Li4BaTe3 in Cmcm, orthorhombic by DFT-r2SCAN => calculated density 4.14 g/cm^3, E_compound − E_competing phases 26 meV per atom, cohesive energy per atom 3.29 eV per atom
YGaN2 in P-4m2, tetragonal by LAK => me* 0.24 m0
LuNbC2 in R-3m by DFT-r2SCAN => elastic shear modulus 170.5 GPa, Young's modulus 407 GPa
BaMnZnP2 in I-4m2, tetragonal by DFT-r2SCAN => net magnetization 0.00 μ_B/atom
δ-TiH2, +1% biaxial strain in the (001) plane by PET-MAD-S 1.6 (machine-learned potential) => total energy per atom referenced to zero strain 0.385 meV per atom, mean in-plane stress σ∥ (positive = tensile) 0.773 GPa
delafossite CuFeO2 in R-3m, rhombohedral by r²SCAN+U+rVV10 => net magnetization 0.00 μ_B/atom; vs observed: saturation moment per atom = 1.25 μB (delafossite, rhombohedral, powder, in a saturating field, 8 K, pulsed-field magnetization)
beta-InSe in P63/mmc, sheet, 3 layers by DFT (LDA) => cleavage energy Ecl 0.15 J m⁻²
L12 Pt3In by PET-OMAD-S (machine-learned potential) => mean atomic volume 15.9 Å^3/atom; vs observed: volume = 15.86 Å³/atom (diffraction)
SiO2 in Ibam, at 8 GPa by HSE06@PBE => calculated band gap Eg 6.93 eV; vs observed: SiO2 (phase not stated) at ambient pressure: band gap = 9.0 eV (300 K)
MoCo3B2 in P6/mmm, hexagonal by DFT-r2SCAN => E_form -0.07 eV per atom
orthorhombic GeS in Pnma, orthorhombic by r²SCAN+rVV10 => calculated smallest valence-to-conduction band separation at the same k-point 1.29 eV; vs observed: smallest direct gap = 1.7 eV (single crystal, 20 K, photoreflectance)
LiMgCl3 in R3c by DFT-r2SCAN => mean atomic volume 19.9 Å^3/atom
Na2Li3B5O10 in P21/c, monoclinic by DFT-HSE06 => calculated smallest valence-to-conduction band separation at the same k-point 7.09 eV
BiScMoO6 in Pca21, orthorhombic by DFT-HSE06 => calculated band gap Eg 3.31 eV
GaAlBP3 in P3m1, trigonal by DFT-PBE (remark: doubtful: it includes the strain energy of another functional's geometry) => E_form -0.23 eV per atom
UHf4N5 in R-3m, rhombohedral by DFT-r2SCAN => calculated density 13.94 g/cm^3, E_compound − E_competing phases 14 meV per atom, cohesive energy per atom 7.34 eV per atom, N(EF) 0.35 per eV per atom
TiSb2O5 in Pbcn, orthorhombic by r²SCAN with independent particles and HSE06's gap => ε∞ (IPA) 5.80, spread of the absorption onset energy E_onset between polarisations 0.39 eV, theoretical maximum solar cell efficiency for a film 500 nm thick 20.1 %, linear absorption coefficient at a wavelength of 589 nm 1.77 per μm
CaCd3Zn2S6 in P3m1, trigonal by DFT (LDA) => orientationally averaged effective hole mass (harmonic average) 0.534 m0
rhombohedral FeF3, transition: Néel by r²SCAN+U fit to orders => paramagnetic Curie temperature θp by total-energy mapping of magnetic orders -566 K, width of the magnon spectrum from mapping the energies of magnetic orders onto a spin model 55 meV, magnon velocity vm by energy-mapping analysis 18.3 km/s; vs observed: Curie-Weiss temperature = -610 K (crystalline)
Al3GaN4 in P-4m2, tetragonal by DFT-PBEsol (remark: without LO-TO splitting) => ω_max(Γ) 812 cm-1
Fe2SbSe in P-6m2, hexagonal by DFT-PBEsol => mean atomic volume 15.6 Å^3/atom
TaGe2 in P6222, (0001) surface, 4.5 Å film by r²SCAN+rVV10 (remark: doubtful: it includes the strain energy of another functional's geometry) => surface energy 1.91 J m⁻²
rock-salt SrS in Fm-3m, cubic, +4.5% biaxial strain in the (111) plane, other dimensions held by DFT-PBEsol => mean NN distance 3.074 Å, minimum distance from S to its nearest neighbors 3.074 Å, longest S bond length in the first coordination shell 3.074 Å
CuBeP in P4/nmm, tetragonal by DFT-r2SCAN => calculated band gap Eg 0.00 eV
cubic AlAs, -2.4% uniaxial strain along [110] by DFT-PBEsol => wavenumber of the lowest-lying optical phonon at the Brillouin zone centre (negative if imaginary) 355.9 cm-1, mean phonon thermal conductivity κph at a temperature of 300 K 70.57 W m-1 K-1, directionally averaged lattice thermal conductivity at 300 K without isotope scattering 70.57 W m-1 K-1; vs observed: unstrained AlAs (zincblende, F-43m): thermal conductivity = 0.91 W/(cm K) (300 K)
half-Heusler TaCoSn in F-43m, cubic by GW (G0W0 from PBE) => calculated band gap Eg 1.27 eV
BiInGe3Te5 in R3m by r²SCAN+rVV10 => mean atomic volume 29.1 Å^3/atom
Na5Ir2HF12 in P1, triclinic by DFT-r2SCAN => calculated band gap Eg 2.75 eV
RbNaCoO3 in P21/m, monoclinic by r²SCAN+U => calculated density 3.62 g/cm^3
K2AuSb in Cmcm, orthorhombic by DFT-r2SCAN => net magnetization 0.00 μ_B/atom
beta-AgBiSe2 by DFT-PBEsol => wavenumber of the lowest-lying optical phonon at the Brillouin zone centre (negative if imaginary) 69.32 cm-1
Ni9Al2O12 in C2/m, double counting: following, kelvin: 600 by PBEsol+DMFT at 600 K, paramagnetic => paramagnetic DFT+DMFT gap 4.7 eV, maximum persistent local moment μ_loc (one Cartesian component, paramagnetic DMFT) 1.9 Bohr magnetons, largest equal-time local moment along one axis in DMFT 1.91 Bohr magnetons